Computed values

monoclinic AsOsS (P2_1, No. 4); r²SCAN+rVV10; lattice thermal conductivity along the most conductive direction at 300 K (BTE, r2SCAN): 38.77 W/(m K)
tetragonal InNaTe4Zn2 (I-4, No. 82), temperature: 300; r²SCAN; lattice thermal conductivity along the most conductive direction at 300 K (BTE, r2SCAN): 2.50 W/(m K); Tr(κ_L)/3 of the isotopically pure material at 300 K (BTE, r2SCAN functional): 2.38 W/(m K); four-phonon scattering rate of heat-carrying phonons normalized to their total rate at 300 K (Boltzmann equation, r2SCAN functional): 19.1 %; phonon mean free path at 50% cumulative lattice thermal conductivity at 300 K (BTE, r2SCAN): 53.7 nm; lattice thermal conductivity along the a axis at 300 K from the Boltzmann transport equation with r2SCAN: 2.50 W/(m K); phonon thermal conductivity along b at 300 K from r²SCAN Boltzmann transport calculations: 2.50 W/(m K)
chalcopyrite AgInTe2, temperature: 300; r²SCAN+rVV10; lattice thermal conductivity along the most conductive direction at 300 K (BTE, r2SCAN): 1.65 W/(m K); Tr(κ_L)/3 of the isotopically pure material at 300 K (BTE, r2SCAN functional): 1.56 W/(m K); four-phonon scattering rate of heat-carrying phonons normalized to their total rate at 300 K (Boltzmann equation, r2SCAN functional): 37.0 %; phonon mean free path at 50% cumulative lattice thermal conductivity at 300 K (BTE, r2SCAN): 87.3 nm; lattice thermal conductivity along the a axis at 300 K from the Boltzmann transport equation with r2SCAN: 1.52 W/(m K); phonon thermal conductivity along b at 300 K from r²SCAN Boltzmann transport calculations: 1.52 W/(m K) [observed: thermal conductivity = 2.05 W/(m K) (polycrystal, 295 K, laser flash)]
Y5BiP4 (I4/m), temperature: 300; r²SCAN+rVV10 (remark: without scattering by electrons; metallic, and in good metals electrons carry most of the heat; the lattice part leaves out scattering by electrons, so may be too high); lattice thermal conductivity along the most conductive direction at 300 K (BTE, r2SCAN): 10.82 W/(m K); Tr(κ_L)/3 of the isotopically pure material at 300 K (BTE, r2SCAN functional): 7.81 W/(m K); lattice thermal conductivity along the a axis at 300 K from the Boltzmann transport equation with r2SCAN: 6.30 W/(m K); phonon thermal conductivity along b at 300 K from r²SCAN Boltzmann transport calculations: 6.30 W/(m K); lattice contribution to the c-axis thermal conductivity at 300 K from Boltzmann transport theory at the r2SCAN level: 10.82 W/(m K)
monoclinic CdCu2Se3SiTe (Cm, No. 8); r²SCAN; lattice thermal conductivity along the most conductive direction at 300 K (BTE, r2SCAN): 3.40 W/(m K); Tr(κ_L)/3 of the isotopically pure material at 300 K (BTE, r2SCAN functional): 3.23 W/(m K); four-phonon scattering rate of heat-carrying phonons normalized to their total rate at 300 K (Boltzmann equation, r2SCAN functional): 15.0 %; phonon mean free path at 50% cumulative lattice thermal conductivity at 300 K (BTE, r2SCAN): 142.0 nm; lattice thermal conductivity along the a axis at 300 K from the Boltzmann transport equation with r2SCAN: 3.27 W/(m K); phonon thermal conductivity along b at 300 K from r²SCAN Boltzmann transport calculations: 3.40 W/(m K)
monoclinic ClDyS (P2_1/c, No. 14); r²SCAN+rVV10; lattice thermal conductivity along the most conductive direction at 300 K (BTE, r2SCAN): 3.41 W/(m K)
cubic Ca6O8Zr (Fm-3m, No. 225); r²SCAN; lattice thermal conductivity along the most conductive direction at 300 K (BTE, r2SCAN): 7.47 W/(m K); r2SCAN-calculated κ_ph/CLTE at T = 300 K: 0.66 MW/m
hexagonal AlGaO3 (P6_3/mmc, No. 194), temperature: 300, grain: 20; r²SCAN; lattice thermal conductivity along the most conductive direction at 300 K (BTE, r2SCAN): 11.97 W/(m K); Tr(κ_L)/3 of the isotopically pure material at 300 K (BTE, r2SCAN functional): 11.92 W/(m K); four-phonon scattering rate of heat-carrying phonons normalized to their total rate at 300 K (Boltzmann equation, r2SCAN functional): 3.9 %; phonon mean free path at 50% cumulative lattice thermal conductivity at 300 K (BTE, r2SCAN): 13.8 nm; lattice thermal conductivity along the a axis at 300 K from the Boltzmann transport equation with r2SCAN: 11.81 W/(m K); phonon thermal conductivity along b at 300 K from r²SCAN Boltzmann transport calculations: 11.81 W/(m K)
CrO4V-III, temperature: 300; r²SCAN (remark: without scattering by spins); lattice thermal conductivity along the most conductive direction at 300 K (BTE, r2SCAN): 28.62 W/(m K); Tr(κ_L)/3 of the isotopically pure material at 300 K (BTE, r2SCAN functional): 27.77 W/(m K); lattice thermal conductivity along the a axis at 300 K from the Boltzmann transport equation with r2SCAN: 28.62 W/(m K); phonon thermal conductivity along b at 300 K from r²SCAN Boltzmann transport calculations: 26.10 W/(m K); lattice contribution to the c-axis thermal conductivity at 300 K from Boltzmann transport theory at the r2SCAN level: 28.16 W/(m K)
W2TeSeS2 (Cm); r²SCAN+rVV10; lattice thermal conductivity along the most conductive direction at 300 K (BTE, r2SCAN): 45.86 W/(m K)
tetragonal Ru4Sn2TiZr (P4/mmm, No. 123), temperature: 300; r²SCAN (remark: without scattering by electrons); lattice thermal conductivity along the most conductive direction at 300 K (BTE, r2SCAN): 17.93 W/(m K); Tr(κ_L)/3 of the isotopically pure material at 300 K (BTE, r2SCAN functional): 21.55 W/(m K); lattice thermal conductivity along the a axis at 300 K from the Boltzmann transport equation with r2SCAN: 17.93 W/(m K); phonon thermal conductivity along b at 300 K from r²SCAN Boltzmann transport calculations: 17.93 W/(m K); lattice contribution to the c-axis thermal conductivity at 300 K from Boltzmann transport theory at the r2SCAN level: 17.23 W/(m K)
Mg3Hg2Se5 (Imm2), temperature: 300; r²SCAN; lattice thermal conductivity along the most conductive direction at 300 K (BTE, r2SCAN): 2.05 W/(m K); Tr(κ_L)/3 of the isotopically pure material at 300 K (BTE, r2SCAN functional): 1.37 W/(m K); four-phonon scattering rate of heat-carrying phonons normalized to their total rate at 300 K (Boltzmann equation, r2SCAN functional): 25.7 %; phonon mean free path at 50% cumulative lattice thermal conductivity at 300 K (BTE, r2SCAN): 14.2 nm; lattice thermal conductivity along the a axis at 300 K from the Boltzmann transport equation with r2SCAN: 2.05 W/(m K); phonon thermal conductivity along b at 300 K from r²SCAN Boltzmann transport calculations: 0.96 W/(m K)
monoclinic Cr2MgSe4 (C2/m, No. 12), temperature: 300; r²SCAN (remark: without scattering by spins); lattice thermal conductivity along the most conductive direction at 300 K (BTE, r2SCAN): 8.99 W/(m K); Tr(κ_L)/3 of the isotopically pure material at 300 K (BTE, r2SCAN functional): 6.38 W/(m K); lattice thermal conductivity along the a axis at 300 K from the Boltzmann transport equation with r2SCAN: 3.80 W/(m K); phonon thermal conductivity along b at 300 K from r²SCAN Boltzmann transport calculations: 8.99 W/(m K); lattice contribution to the c-axis thermal conductivity at 300 K from Boltzmann transport theory at the r2SCAN level: 6.54 W/(m K)
orthorhombic AlO4Ta (Pbcn, No. 60), temperature: 300; r²SCAN; lattice thermal conductivity along the most conductive direction at 300 K (BTE, r2SCAN): 14.02 W/(m K); Tr(κ_L)/3 of the isotopically pure material at 300 K (BTE, r2SCAN functional): 11.23 W/(m K); four-phonon scattering rate of heat-carrying phonons normalized to their total rate at 300 K (Boltzmann equation, r2SCAN functional): 5.0 %; phonon mean free path at 50% cumulative lattice thermal conductivity at 300 K (BTE, r2SCAN): 48.3 nm; lattice thermal conductivity along the a axis at 300 K from the Boltzmann transport equation with r2SCAN: 14.02 W/(m K); phonon thermal conductivity along b at 300 K from r²SCAN Boltzmann transport calculations: 6.91 W/(m K) [observed: AlO4Ta (C2/m): thermal conductivity = 3.9 W/(m K) (polycrystal, 94.5% dense, 298 K, laser flash with DSC heat capacity)]
monoclinic AlKMgP2 (P2/m, No. 10), temperature: 300; r²SCAN; lattice thermal conductivity along the most conductive direction at 300 K (BTE, r2SCAN): 8.46 W/(m K); Tr(κ_L)/3 of the isotopically pure material at 300 K (BTE, r2SCAN functional): 5.96 W/(m K); four-phonon scattering rate of heat-carrying phonons normalized to their total rate at 300 K (Boltzmann equation, r2SCAN functional): 9.9 %; phonon mean free path at 50% cumulative lattice thermal conductivity at 300 K (BTE, r2SCAN): 28.9 nm; lattice thermal conductivity along the a axis at 300 K from the Boltzmann transport equation with r2SCAN: 6.49 W/(m K); phonon thermal conductivity along b at 300 K from r²SCAN Boltzmann transport calculations: 8.46 W/(m K)